Computed values

With HSE06, we obtain for Hf substituting for Zr (14-fold site) in Zr3GeN in Cmcm (1 in 18) an electronic DOS in a window of about ±0.4 eV centered on the Fermi energy of 0.349 states/eV per atom.
Calculations on KSb0.25Ta0.75O3/KNbO3 on a (001) CaZrO3 substrate with a dielectric-dependent hybrid+SOC yield a valence band offset ΔE_v (positive if lower in KNbO3) of -0.342 eV, a calculated E_g(KSb0.25Ta0.75O3) of 4.07 eV and a calculated E_g(KNbO3) of 2.87 eV.
Calculations on hexagonal tantalum diboride with PBEsol+SOC yield an electronic DOS in a window of about ±0.2 eV centered on the Fermi energy of 0.333 states/eV per atom and an average electron speed at the Fermi level of 8.542 10⁵ m/s.
Measurements on unstrained KSrCO3F (P-6m2) find an optical gap of 6.36 eV (single crystal, UV transmission cut-off wavelength). With HSE06@PBE, we obtain for KSrCO3F in P-6m2 (-3% biaxial strain in the (0001) plane, other dimensions held) a calculated band gap of 6.09 eV.
With r2SCAN+rVV10, we obtain for FrHgNdPoTe2 in Cmcm, no. 63 an incompressibility of 20 GPa.
With HSE06, we obtain for ClGeO4Pa in C2/m, no. 12 a calculated minimum direct band gap of 4.16 eV, a calculated SOC-corrected band gap of 4.07 eV and a calculated smallest same-k valence-to-conduction gap with SOC of 4.07 eV.
Calculations on a Nb-for-W substitution (Nb_{W}) in BaO6W2 in C2/m, no. 12 (site fraction 1/8) with r2SCAN (remark: doubtful) yield an energy of substitution of -1.99 eV.
With r2SCAN, we obtain for Nb3Se5 in P1, no. 1 an incompressibility of 76 GPa.
Calculations on B8Ti3Zr in P6/mmm, no. 191 with r2SCAN yield a ρ of 4.97 g/cc, an E_hull (compound itself excluded from the hull) of 14 meV atom⁻¹, a cohesive energy E_c of 6.86 eV/atom and a density of states at the Fermi energy of 0.12 per eV per atom.
Calculations on Pd3RhSn4 in Pm, no. 6 with r2SCAN yield an optical absorption per unit volume of a small spherical particle in water between 400 and 700 nm of 14 μm²/μm³ and an optical absorption per unit volume of a small spherical particle in water between 700 and 1350 nm of 5.3 μm²/μm³.
Calculations on BiCu2S2SbSe2 in Pmn2_1, no. 31 with r2SCAN+D4 yield an incompressibility of 51 GPa.
With r2SCAN+rVV10, we obtain for Ba2GeLaSe5 (010) in Cmc2_1, no. 36 (Se-terminated, with Se beneath) a surface energy γ of 0.50 J/m2.